Simulation summary

In the lab, SnO2 (P42/mnm) shows a shear modulus of 101.7 GPa, a Young's modulus of 263 GPa (298 K), a C11 of 261.7 GPa (cassiterite (rutile structure), 298 K), a C12 of 177.2 GPa (cassiterite (rutile structure), 298 K) and a C13 of 156 GPa (single crystal, ultrasonic pulse superposition). When rutile SnO2 in P4_2/mnm, tetragonal is calculated with PBEsol, the hole effective mass (harmonic mean over directions) is 1.384 m_0, the Hill shear modulus is 87.13 GPa, the aggregate Young's modulus Y (VRH) is 226.8 GPa, the C11 is 228.0 GPa, the C12 is 161.5 GPa and the C13 is 142.6 GPa.

We ran PBEsol on K2PtBr4 in P4/mmm (remark: doubtful) and found that its hole effective mass (harmonic mean over directions) is 3.350 m_0.

When YAlN2 in P3m1, trigonal (+2% biaxial strain in the (0001) plane, other dimensions held) is calculated with PBEsol (remark: doubtful), the hole effective mass (harmonic mean over directions) is 2.922 m_0.

When ZnS (F-43m) is measured, the hole mass is 0.59 m_e (zincblende, 300 K). We ran rSCAN on zinc-blende ZnS in F-43m and found that its hole effective mass (harmonic mean over directions) is 0.398 m_0.

We ran r²SCAN on ordered Ga0.5Al0.5Sb in P-4m2, tetragonal (+2.4% biaxial strain in the (001) plane, other dimensions held) and found that its hole effective mass (harmonic mean over directions) is 0.096 m_0, its elastic strain energy is 12.19 meV atom⁻¹ and its mean biaxial stress (tension positive) is 2.680 GPa.

Measurements on CuGaS2 (chalcopyrite, I-42d) find a hole mass of 0.69 m_e. When CuGaS2 in R-3m, rhombohedral is calculated with PBEsol, the hole effective mass (harmonic mean over directions) is 0.603 m_0, the Hill shear modulus is 19.24 GPa, the aggregate Young's modulus Y (VRH) is 53.29 GPa, the C11 is 103.3 GPa and the C12 is 37.64 GPa.

When chalcopyrite-type LiPN2 is calculated with PBEsol, the hole effective mass (harmonic mean over directions) is 1.223 m_0, the Hill shear modulus is 98.86 GPa, the aggregate Young's modulus Y (VRH) is 239.4 GPa, the C11 is 262.9 GPa and the C12 is 23.82 GPa.

When NaN3 in R-3m (+3% uniaxial strain along [11-20]) is calculated with r²SCAN (remark: doubtful: the cells may differ in a second way, such as a distortion that only some of them made, so their differences needn't come from the stated change), the hole effective mass (harmonic mean over directions) is 2.316 m_0, the elastic strain energy is -0.987 meV atom⁻¹ and the applied uniaxial stress (σ > 0 for tension) is 0.490 GPa.